By experiment, one obtains for Fe2SiO4 (γ (spinel), Fd-3m, 56 atoms per cell, 300 K, X-ray diffraction) a unit-cell volume of 557.4 Å³.
Measurements on ZrSe2 (C6 (CdI2 type), P-3m1, 3 atoms per cell, 298 K, Zr-rich, Zr excess 0.05 to 0.08) yield a unit-cell volume of 75.3 Å³.
By experiment, one obtains for ZrB2 (P6/mmm, 3 atoms per cell, powder, 300 K, X-ray diffraction) a unit-cell volume of 30.7 Å³.
By experiment, one obtains for NdSb (rock salt, Fm-3m, 8 atoms per cell) a unit-cell volume of 252.3 Å³.
By experiment, one obtains for H2C2N3Cl (Pca21, 32 atoms per cell, 296 K, diffraction) a unit-cell volume of 402.5 Å³.
Measurements on NiCr2O4 (spinel, Fd-3m, Z = 8, X-ray diffraction) yield a unit-cell volume of 575.3 Å³.
By experiment, one obtains for Al2Si2H4O9 (Cc, 68 atoms per cell, diffraction) a unit-cell volume of 664 Å³.
By experiment, one obtains for YPd2Pb (Fm-3m, 16 atoms per cell, diffraction) a unit-cell volume of 311.4 Å³.
Measurements on Na5FeO4 (Pbca, 80 atoms per cell, diffraction) yield a unit-cell volume of 1116 Å³.
By experiment, one obtains for BaC4O4 (I4/mcm, 36 atoms per cell, diffraction) a unit-cell volume of 501.8 Å³.
Measurements on Li2Si2O5 (Ccc2, 36 atoms per cell, Weissenberg and precession X-ray photographs) yield a unit-cell volume of 408.6 Å³.
By experiment, one obtains for C12H14Ru (P212121, 108 atoms per cell, single crystal, 100 K, single-crystal X-ray diffraction) a unit-cell volume of 937.5 Å³.
By experiment, one obtains for Mg3Al2Si3O12 (Ia-3d, Z = 8, diffraction) a unit-cell volume of 1504 Å³.
Measurements on HgIn2Se4 (defect chalcopyrite, I-4, 14 atoms per cell, 298 K) yield a unit-cell volume of 386.8 Å³.
By experiment, one obtains for WAl12 (Im-3, Z = 2, powder diffraction) a unit-cell volume of 435.5 Å³.
Measurements on Co3Mo3N (Fd-3m, Z = 16, synchrotron powder X-ray diffraction) yield a unit-cell volume of 1341 Å³.
Measurements on CoZrF6 (LiSbF6 type, R-3, hexagonal axes, Z = 3, 50 K, neutron powder diffraction) yield a unit-cell volume of 361.8 Å³.
Measurements on CsCdF3 (cubic perovskite, Pm-3m, 5 atoms per cell, 300 K, synchrotron powder x-ray diffraction) yield a unit-cell volume of 89.13 Å³.
By experiment, one obtains for Hf2Ni (I4/mcm, 12 atoms per cell, diffraction) a unit-cell volume of 215.5 Å³.
By experiment, one obtains for LiH (cubic, Fm-3m, Z = 4) a unit-cell volume of 68.22 Å³.
Measurements on BePd (CsCl type, Pm-3m, 2 atoms per cell) yield a unit-cell volume of 22.19 Å³.
Measurements on MgO (Fm-3m, Z = 4, diffraction) yield a unit-cell volume of 74.67 Å³.
Measurements on TlGaSe2 (C2/c, 64 atoms per cell, diffraction) yield a unit-cell volume of 1792 Å³.
By experiment, one obtains for MnO (rock salt, Fm-3m, 8 atoms per cell) a unit-cell volume of 87.77 Å³.
Measurements on PtBr3 (R-3, hexagonal axes, 144 atoms per cell) yield a unit-cell volume of 3898 Å³.
By experiment, one obtains for H2C3Br (P212121, Z = 16, 295 K, diffraction) a unit-cell volume of 1377 Å³.
Measurements on TiCo2Sn (Fm-3m, 16 atoms per cell, 295 K, X-ray powder diffraction) yield a unit-cell volume of 223.8 Å³.
Measurements on NaNp3F13 (P63/mmc, Z = 4, diffraction) yield a unit-cell volume of 920.3 Å³.
Measurements on Te4Ti5 (Te4Ti5 type, I4/m, Z = 2) yield a unit-cell volume of 389.2 Å³.
By experiment, one obtains for VC (Fm-3m, 8 atoms per cell) a unit-cell volume of 70.96 Å³.
Measurements on TiSe (hexagonal, P63/mmc, 4 atoms per cell) yield a unit-cell volume of 68.64 Å³.
By experiment, one obtains for K2AgSbS4 (Pnn2, Z = 4, diffraction) a unit-cell volume of 865.2 Å³.